Crystal & Symmetry & Case & lab value & Method & Remark & Result \\
\hline
Ni₅In₃ & Cmmm & +0.8% biaxial strain in the (010) plane & - & HSEsol & doubtful: the k-mesh, or the interpolation on it, may be too coarse & DOS within ~0.2 eV of EF 0.407 states/eV per atom \\
Ag₂P₂O₇ & C2/m & - & - & PBEsol & - & calculated band gap 0.00 eV \\
C8H16CuN4O2 & P-1 & - & - & r²SCAN+rVV10 & - & occupation n_2p per C atom 2.8; band center ε_2p − E_VBM of occupied C states -5.66 eV; occupation n_2p per O atom 4.6; band center ε_2p − E_VBM of occupied O states -4.80 eV \\
potassium niobate (010) with a calcium hydride bromide (001) overlayer, coincidence cell 3 & - & - & - & r²SCAN+rVV10 & - & work of separation (WoS) 0.404 J/m²; minimum interfacial distance 2.30 Å; interfacial dipole shift 0.460 eV \\
MnWN₂ & P6₃/mmc & - & - & r2SCAN & - & rigidity modulus 137 GPa; tensile modulus 353 GPa \\
CdₓZn₁₋ₓS (x = 0.25) & P6₃mc & disordered solid solution & Cd0.25Zn0.75S (alloy, P63mc): band gap = 3.2 eV (film, optical absorption) & HSE06 & - & calculated band gap 3.04 eV \\
SrSe₂O₅ & P-1 & n-type conduction & - & r²SCAN + SOC & - & peak relaxation-time-normalized power factor at room temperature 6.0 ×10¹⁰ W/(m K² s); peak relaxation-time-normalized power factor at 600 K 7.3 ×10¹⁰ W/(m K² s); peak relaxation-time-normalized power factor at 900 K 7.3 ×10¹⁰ W/(m K² s) \\
AlSiP & P3m1 & at 300 K & - & r2SCAN & - & cutoff frequency for 50% of the phonon heat transport 100 cm-1; cutoff frequency for 90% of the phonon heat transport 203 cm-1 \\
CeAl₂Ge₂ & P-3m1 & - & - & r2SCAN & - & calculated band gap 0.00 eV \\
MgZnMn4S8 & I-4m2 & - & - & r2SCAN & - & E_f -0.98 eV/atom \\
tetragonal barium titanate (100) with a TiTc(110) overlayer & - & - & - & r²SCAN+rVV10 & - & minimum interfacial distance 2.09 Å; interfacial dipole shift 0.340 eV \\
thortveitite-type In₂Ge₂O₇ & - & (110) surface plane, 2 O termination above In & - & r2SCAN & - & surface energy 1.04 J/m² \\
Hg₃VO₂F₆ & C2/m & - & - & r²SCAN+U+rVV10 & - & Curie-Weiss temperature θCW -0.72 K \\
CaHf₃N₄ & P6₃/mmc & - & - & r2SCAN & - & ε2 at 3 eV excluding the intraband (Drude) term 1.9; ε2 at 5 eV excluding the intraband (Drude) term 4.2 \\
Rh4Sb3As & Pm & - & - & r2SCAN & - & Vzz at the As nucleus 10.9 ×10²¹ V/m²; asymmetry parameter η of the As EFG tensor 0.52; As NQCC (absolute value) 82.3 MHz; highest nuclear quadrupole resonance frequency of arsenic 43.0 MHz \\
HgC₂NH₂I₂ & P-1 & - & - & r²SCAN+rVV10 & - & occupation n_5d per Hg atom 9.9; band center ε_5d − E_VBM of occupied Hg states -5.89 eV; occupation n_2p per C atom 2.7; band center ε_2p − E_VBM of occupied C states -5.79 eV; occupation n_2p per N atom 3.6; band center ε_2p − E_VBM of occupied N states -4.72 eV \\